Formula & Space group & System & Theory & Theoretical band gap [eV] & expt. \\
\hline
orthorhombic BeNa2O2 & Ibam & - & HSE06 & 5.4 & - \\
orthorhombic RuW2B2 & Cmmm & - & r2SCAN & 0.0 & - \\
trigonal ReMo & P3m1 & - & TPSS & 0.0 & ReMo (phase not stated): band gap 0 eV (a metal, no gap) \\
triclinic AgP8I & P-1 & - & HSE06 & 1.4 & - \\
orthorhombic SnPdF8 & Imm2 & - & HSE06 & 2.9 & - \\
cubic Tl3SbS4 & I-43m & - & HSE06 & 1.9 & - \\
FeNiSb4 & P2/m & - & r2SCAN & 0.0 & - \\
tetragonal ZnAgRb & P4/nmm & - & PBE & 0.0 & - \\
hexagonal PtCaP & P-6m2 & - & r²SCAN+rVV10 & 0.0 & - \\
tetragonal Pt3BBi & P4mm & - & PBE & 0.0 & - \\
tetragonal In2CaTe4 & I-4 & - & r2SCAN & 2.1 & - \\
ZnPtV2O8 & Pmma & - & r2SCAN & 1.3 & - \\
tetragonal Be12Hf & I4/mmm & - & r2SCAN & 0.0 & - \\
sinoite (Si2N2O) & - & at 4 GPa & HSE06@PBE & 6.8 & - \\
half-Heusler HfPtGe & F-43m & +0.8% uniaxial strain along [001] & PBEsol & 1.1 & - \\
Cr3Si-type PtTi3 & - & +3% uniaxial strain along [111] & r2SCAN & 0.0 & unstrained PtTi3 (A15, Pm-3n): band gap 0 eV (a metal, no gap) \\
CrB-type RuTh & - & - & rev-vdW-DF2 & 0.0 & - \\
antifluorite Li2Se & Fm-3m & at 1.5 GPa & r²SCAN+D4 & 3.4 & - \\
hcp Ti & - & at 5 GPa & SCAN & 0.0 & Ti (P63/mmc) at ambient pressure: band gap 0 eV (a metal, no gap) \\
MgNi(CN2)2 & Pnnm & - & r²SCAN+rVV10 & 2.0 & - \\
zinc-blende GaAs & F-43m & -1.5% biaxial strain in the (001) plane & GW (G0W0@PBE) & 1.4 & unstrained GaAs (zincblende, F-43m): band gap 1.42 eV (297 K, earlier measurement quoted from literature) \\
4H-ZnSe & P63mc & - & GW (G0W0@PBE) & 2.4 & ZnSe (F-43m): band gap 2.58 eV (298 K) \\
HfNiGe & F-43m & - & GW (G0W0@PBE) & 1.2 & - \\
tetragonal AlAgTe2 & I-42d & - & DD-r²SCANH with spin-orbit coupling & 2.2 & band gap 2.27 eV \\
rhombohedral Sn3PI3 & R3m & - & HSE06 & 1.2 & - \\
orthorhombic SnCdCs2 & Cmcm & start: r²SCAN & GW (G0W0@r²SCAN) & 0.8 & - \\
tetragonal Al2Sc2BiLa3O12 & P-4 & - & PBEsol & 3.0 & - \\
Cd(OH)Br & Pnma & - & r2SCAN & 2.9 & - \\
rhombohedral MgThH6 & R-3m & start: r²SCAN & GW (G0W0@r²SCAN) & 3.7 & - \\
tetragonal CsH3 & P4/mmm & - & HSE06 & 1.8 & - \\
trigonal Mg3Sb2 & P-3m1 & at 1 GPa & PBE & 0.2 & Mg3Sb2 (hexagonal, P-3m1) at ambient pressure: band gap 0.82 eV \\
monoclinic PdNa2Br4 & C2/m & - & HSE06 & 2.3 & - \\